DFT results

At the GGA-PBEsol level, a (11-20)-oriented Ca2N surface (#166) (thickness t = 3.6 Å) shows a γ_surf of 0.67 J m⁻².
According to GGA-PBEsol, TiSiO4 (#216) has a mean clamped-ion dielectric constant of 2.597, an isotropically averaged refractive index n(λ → ∞) of 1.612 and a ne − no of 0.000.
According to MS2, ordered CdSe0.25S0.75 (#215) (remark: doubtful: it includes the strain energy of another functional's geometry) has a mixing energy relative to CdS and CdSe in the F-43m structure of 4.670 meV per atom.
According to r2SCAN+rVV10, CsAl3F10 (#12) has a formation energy from the elements of -3.80 eV atom⁻¹.
According to anisotropic Eliashberg theory in PBEsol, Ac2NiPd (#38) has a superconducting transition temperature from anisotropic Eliashberg theory of 0.2 K.
At the r2SCAN+rVV10 level, PdReCl6 (#148) shows a calculated min. direct gap of 0.36 eV.
According to PW91, CaC2-I (I4/mmm) (+3% uniaxial strain along [110], other dimensions held) has a strain energy Es of 3.681 meV per atom and a σ_uniaxial (tensile > 0) of 2.514 GPa.
According to r2SCAN meta-GGA, NaBC5 (Pm) has a crystal density of 2.03 g/cc, an E_compound − E_competing phases of 14 meV per atom and a cohesive energy of 6.58 eV atom⁻¹.
At the r2SCAN meta-GGA level, CaHgIn (P63/mmc) shows a formation energy from the elements of -0.54 eV atom⁻¹.
At the r2SCAN+rVV10 level, SrNi2Sb2 (I4/mmm) shows a lowest principal plasma energy of 4.39 eV, an α_sol (flat surface) of 48 %, a −ε1/ε2 at 532 nm of 0.12, a reflectivity at 532 nm of 46 %, a daylight transmittance at a film thickness of 10 nm of 39 % and a ΔR between polarizations at 532 nm of 4 points.
At the PBE, from the optical spectrum level, Mg3Hg2 (P4/mbm) (wavelength: 250, thickness: 10) shows a free-carrier plasma energy of 7.07 eV.
At the PET-OMAD-S (machine-learned potential) level, PtS (P42/mmc) (at 5 GPa) shows an elastic constant C44 of 21.13 GPa, a Voigt-Reuss-Hill Poisson ratio ν_VRH of 0.428, an isotropic aggregate VP of 4.125 km/s, a shear sound speed (polycrystalline) of 1.464 km/s and a Debye temperature from elastic constants of 190.4 K.
At the PET-OMAD-S (machine-learned potential) level, NiRh3Al4 (#229) shows a GH of 74.23 GPa, a VRH Young's modulus of 196.2 GPa, a max. Γ phonon freq. (computed cell) of 349.2 cm⁻¹, a mixing energy relative to NiAl and RhAl in the Pm-3m structure of 22.78 meV per atom and a Voigt-Reuss-Hill Poisson ratio ν_VRH of 0.321.
At the r2SCAN meta-GGA level, Na3BiOsVO8 (#1) shows an atomic volume of 14.2 Å^3/atom.
At the GGA-PBE level, ordered ZnS0.4Se0.6 (#119) ((100) plane strained biaxially by +1.5%, remaining dimensions unchanged) shows an average electron effective mass of 0.11 m0.
At the r2SCAN+U level, FeScF6 (#74) shows a crystal density of 2.38 g/cc and an E_compound − E_competing phases of 29 meV per atom.
According to r2SCAN+U+rVV10, ZnFeInO4 (#74) has a max. atomic moment of 4.02 μ_B, a μ0M of 0.00 T and an energy gain of the FM state over the most stable alternative spin configuration of -11 meV per magnetic atom.
At the r2SCAN+rVV10 level, NaYSe2 (#166) shows a crystal density of 4.45 g/cc, an E_compound − E_competing phases of -155 meV per atom and a cohesive energy of 4.71 eV atom⁻¹.
At the GGA-PBEsol level, Mg2HgZn3S6 (#156) shows a formation energy from the elements of -0.90 eV atom⁻¹.
According to DFT-LDA, a 2D slab of SbNbC2 (double layer, interlayer rotation 180°, Sb at the Nb top site) has an adhesion energy between the two layers of 0.678 J m⁻².
At the DFT-LDA level, In4P3Bi (I-42m) shows a formation energy from the elements of -0.12 eV atom⁻¹.
At the r2SCAN+rVV10 level, orthorhombic KSCN shows a crystal density of 2.00 g/cc, an E_compound − E_competing phases of 30 meV per atom and a cohesive energy of 4.67 eV atom⁻¹. In experiments on it, the density is 1.886 g/cm³ (orthorhombic, 287 K).
At the r2SCAN+rVV10 level, Rb4Hg3Sn3F18 (P-3) shows a crystal density of 5.58 g/cc and a cohesive energy of 3.75 eV atom⁻¹.
At the r2SCAN meta-GGA level, BaRhBi3 (#107) shows a magnetic moment of 0.00 μB per atom.
At the r2SCAN+U level, Na2CoF6 (#136) shows a magnetic moment of 0.00 μB per atom.
At the TASK level, Li2Si2S5 (#82) shows a calculated energy difference ΔEg between the smallest direct and fundamental band gaps in TASK of 0.05 eV.
At the r2SCAN meta-GGA level, TaMoN2 (#59) shows a calculated band gap Eg of 0.00 eV.
According to r2SCAN+D4, Hg2TaOF5 (#1) has a formation energy from the elements of -2.55 eV atom⁻¹.
According to r2SCAN+rVV10, CuNbOCl4 (#1) has a magnetic moment of 0.00 μB per atom.
According to r2SCAN meta-GGA, InCl (Cmcm) has a smallest direct gap of the r2SCAN band structure underlying the model of 1.54 eV.
According to r2SCAN meta-GGA, L21 Co2MnGe has a magnetic moment of 1.25 μB per atom. Experimentally, Co2MnGe (Fm-3m) has a saturation moment per atom of 1.232 μB.
According to GGA-PBEsol, HT-LiCoO2 (under biaxial strain of -1.5% in the (0001) plane) has a min. optical phonon freq. at Γ (imag. as negative) of 260.5 cm⁻¹, an average κL at 300 K of 34.31 W/(m K), a lattice thermal conductivity κ⊥ (normal to c) at 300 K of 46.90 W/(m K), a phonon thermal conductivity along the c-axis at 300 K of 9.120 W/(m K) and a mean phonon thermal conductivity κph at 300 K, excluding phonon-isotope scattering of 35.07 W/(m K). Measurements on unstrained LiCoO2 (R-3m) find a thermal conductivity of 4 W/(m K) (polycrystal, 280 K, steady-state).